When a Cr substitutional on Y in Y3BiO3 (C2/m) (site 4i at 0.13 0 0.9) is calculated with r2SCAN with HSE06 band edges (remark: further charges may be stable), the transition level above valence band (-1/-2) is 0.26 eV and the transition level below conduction band (-1/-2) is 0.45 eV.
When Sn3IrS8 (C2/m) is calculated with r2SCAN+rVV10, the bulk modulus is 49 GPa.
We ran SevenNet-0 (machine-learned potential) on Ca4TiSiO8 (Cmmm) and found that its volume is 11.7 Å³/atom.
When Hf2SbSe2 (R-3m) is calculated with r2SCAN+rVV10, the field gradient Vzz (Hf) is 0.93 ×10²¹ V/m², the field gradient's asymmetry (Hf) is 0.00, the quadrupole coupling size (Hf) is 75.5 MHz, the highest NQR line (Hf) is 16.2 MHz, the field gradient Vzz (Sb) is -3.88 ×10²¹ V/m² and the field gradient's asymmetry (Sb) is 0.00.
When TaNb3Co2Si4 (C2) is calculated with r2SCAN, the energy of formation is -0.68 eV/atom.
When Rb2H2S (I4/mmm) is calculated with DSH, the calculated smallest direct gap is 5.619 eV.
As measured, NiSnF6 (R-3) has a volume of 13.18 Å³/atom (diffraction). When NiSnF6 (R-3) is calculated with HSE06, the volume is 14.0 Å³/atom.
We ran r2SCAN on Sc2Pt2Bi (P4/mbm) and found that its permittivity at 633 nm (ε1) is -6.5 and its permittivity at 633 nm (ε2) is 20.
We ran r2SCAN+rVV10 on MgBeS2 (I-42d) and found that its net moment is 0.00 μB/atom.
We ran HSEsol on InAlSb2 (P-4m2) (remark: without LO-TO splitting) and found that its top optical phonon is 321 cm-1.
When LiHfPtTl (F-43m) is calculated with MACE-MPA-0 (machine-learned potential), the volume is 17.3 Å³/atom.
When AgIn2GaSn (P4/nmm) is calculated with r2SCAN, the states at the Fermi level per eV per atom of its element (Ag 4d) is 0.054, the states at the Fermi level per eV per atom of its element (In 5s) is 0.10, the states at the Fermi level per eV per atom of its element (In 5p) is 0.36, the states at the Fermi level per eV per atom of its element (Ga 4s) is 0.074, the states at the Fermi level per eV per atom of its element (Ga 4p) is 0.31 and the states at the Fermi level per eV per atom of its element (Sn 5s) is 0.077.
When Sc6Te2S (C2/m) is calculated with r2SCAN, the plasma frequency is 2.26 eV, the rms Fermi velocity is 2.48 ×10⁵ m/s, the resistivity times mean free path is 25.6 ×10⁻¹⁶ Ω m², the lowest plasma frequency is 1.43 eV, the highest plasma frequency is 2.96 eV and the resistivity times mean free path along best axis is 15.1 ×10⁻¹⁶ Ω m².
When a Sc2Pt4AlGe(010) slab (Amm2) (5.3 Å film) is calculated with PBEsol, the surface energy is 1.87 J/m2.
When Ga2BiAsO8 (Cmmm) (on the lattice of Ga2BiSbO8) is calculated with HSE06, the calculated smallest direct gap is 0.673 eV.
We ran HISS on Hf2ZrVN4 (Pmmm) (at 12 GPa) and found that its calculated band gap is 0.00 eV.